We ran DFT-r2SCAN on Ba$_{3}$Rh$_{2}$IrO$_{9}$ (R-3m, #166) and found that its logarithmic derivative of the magnetic moment with respect to volume is 0.08 and its bulk modulus is 111 GPa.
We ran DFT-PBEsol on Al4NP2Sb (Amm2) and found that its mean atomic volume is 19.1 Å³ per atom.
When a neutral C-on-Ga antisite in YFe$_{2}$Ga$_{2}$C (P4/mmm, #123) (24-atom cell) is calculated with DFT-r2SCAN, the spin polarization near the Fermi level is -2.21 % and the maximum local spin moment is 1.919 Bohr magnetons.
When YMgAuGa (F-43m, #216) is calculated with DFT-r2SCAN, the L* value is 82, the CIELAB a* (+ red, − green) is -4, the b* is 1 and the C* is 4.
We ran HSE06+SOC on holes in C12H8FeN10 (C2/m) and found that its maximum PF/τ at 300 K is 31 ×10¹⁰ W/(m K² s), its maximum PF/τ at 600 K is 43 ×10¹⁰ W/(m K² s) and its maximum PF/τ at 900 K is 44 ×10¹⁰ W/(m K² s).
We ran r2SCAN+rVV10 shifted to the HSE06 gap on Cs$_{2}$Rb$_{2}$ZnBi$_{2}$ (R-3m, #166) and found that its RI (long-wavelength limit) is 2.46, its high-frequency dielectric constant ε$_{∞}$ is 6.05, its n(589 nm) is 3.38, its optical anisotropy Δn in the long-wavelength limit is 0.567, its 589 nm birefringence is 1.723 and its direct absorption edge (α = 1 μm⁻¹) is 1.72 eV.
We ran PET-MAD-S 1.6 (machine-learned potential) on Li$_{4}$AuCl$_{3}$ (Pm-3m, #221) and found that its mean atomic volume is 17.8 Å³ per atom.
When K2TlVSe4 (I-42m) is calculated with r2SCAN+rVV10, the mean net atomic charge of K from Bader analysis is 0.81 e, the mean net atomic charge of Tl from Bader analysis is 0.52 e, the mean net atomic charge of V from Bader analysis is 1.44 e and the mean net atomic charge of Se from Bader analysis is -0.90 e.
When TaPd$_{2}$Al (P4/mmm, #123) is calculated with DFT-r2SCAN, the frequency of the lowest Γ-point optical mode (negative values denote imaginary frequencies) is 115.6 cm-1.
We ran DFT-PBEsol on BeAl$_{2}$SiN$_{4}$ (I-42m, #121) and found that its frequency of the lowest Γ-point optical mode (negative values denote imaginary frequencies) is 368.0 cm-1, its ε$_{∞}$ (isotropic average) is 4.621, its direction-averaged n(0) is 2.150 and its refractive index difference n$_{e}$ − n$_{o}$ is 0.000.
When Ir$_{2}$SnSb (Pmc2$_{1}$, #26) is calculated with DFT-r2SCAN, the elastic shear modulus is 63 GPa and the Young's modulus E is 166 GPa.
We ran DFT-r2SCAN on MoNiPd (Imm2) and found that its unscreened free-carrier plasma energy ħω_p is 5.36 eV, its minimum Drude plasma frequency over polarization directions is 4.30 eV, its lowest plasmon excitation energy is 11.80 eV, its total solar absorptance of an opaque surface is 34 %, its light transmittance τ$_{v}$ of a 10 nm layer is 11 % and its width of the hyperbolic region is 0.00 eV.
When Sr$_{2}$YbPaO$_{6}$ (R-3m, #166) is calculated with DFT-r2SCAN, the opposite-spin valence band edge below the VBM is 0.44 eV and the width of the fully spin-polarized energy window above the CBM is 2.03 eV.
When K$_{3}$H$_{2}$F (I4/mmm, #139) is calculated with DFT-r2SCAN, the length of lattice vector a is 3.896 Å, the cell length c is 16.55 Å, the volumetric mass density is 1.829 g/cm3 and the mean nearest-neighbour distance is 2.712 Å.
When YbP (Fm-3m, #225) is calculated with DFT-PBEsol, the mean atomic volume is 21.0 Å³ per atom. As measured, it has a volume of 21.39 Å³/atom (diffraction).
When HfZrC (C2/m, #12) is calculated with DFT-r2SCAN, the electric field gradient (EFG) V$_{zz}$ at hafnium nuclei is 1.91 ×10²¹ V/m², the η$_{Q}$(Hf) is 0.18, the unsigned quadrupole coupling constant (QCC) of Hf is 155 MHz, the maximum hafnium nuclear quadrupole resonance (NQR) frequency is 33.2 MHz, the electric field gradient (EFG) V$_{zz}$ at zirconium nuclei is 1.02 ×10²¹ V/m² and the η$_{Q}$(Zr) is 0.28.
We ran DFT-r2SCAN on LaPt5Si2 (Immm) and found that its interband imaginary permittivity ε″ at 0.5 eV is 50, its interband imaginary permittivity ε″ at 0.75 eV is 46, its interband imaginary permittivity ε″ at 1 eV is 38, its interband imaginary permittivity ε″ at 1.25 eV is 27, its interband imaginary permittivity ε″ at 1.5 eV is 25 and its interband imaginary permittivity ε″ at 2 eV is 20.
We ran DFT-r2SCAN on YPdAgSi$_{2}$ (I-4m2, #119) and found that its unscreened free-carrier plasma energy ħω_p is 5.36 eV, its minimum Drude plasma frequency over polarization directions is 4.84 eV, its lowest plasmon excitation energy is 15.24 eV, its plasmonic quality factor −ε$_{1}$/ε$_{2}$ at 633 nm is 0.13, its total solar absorptance of an opaque surface is 45 % and its light transmittance τ$_{v}$ of a 10 nm layer is 37 %.
When RaLaCo$_{2}$O$_{5}$ (C2/m, #12) is calculated with DFT-r2SCAN, the magnetic ordering (Curie) temperature is 232 K, the T$_{MFA}$ is 407 K, the Curie–Weiss temperature is -437 K and the magnon energy bandwidth is 87 meV.
We ran r2SCAN with HSE06 band edges on Zr on Lu's site in Lu3Ga5O12 (Ia-3d) (remark: further charges may be stable) and found that its (0/+) charge transition level above the VBM is 4.45 eV and its (0/+) charge transition level below the CBM is 0.75 eV.
When Ca$_{2}$ScInO$_{5}$ (Cmc2$_{1}$, #36) is calculated with DFT-HSE06, the calculated E$_{gap}$ is 4.31 eV.
We ran r2SCAN+SOC on a neutral Rh vacancy in La3Rh2In3 (P-1) (32-atom cell, from the pure elements) (remark: doubtful: it includes the strain energy of another functional's geometry) and found that its energy of formation is 1.57 eV.
We ran DFT-r2SCAN on YRu$_{2}$RhB$_{2}$ (Cmmm, #65) and found that its product of resistivity and electron mean free path along the least favourable axis is 18.1 ×10⁻¹⁶ Ω m².
We ran DFT-r2SCAN on BaNb8O14 (Pbam) (at 300 K) and found that its 100 × F$_{cubic}$/F$_{harmonic}$ at classical thermal displacements is 14, its 4ph percentage of the scattering rate of heat-carrying modes is 3 and its tunnelling contribution as a percentage of thermal conductivity is 7.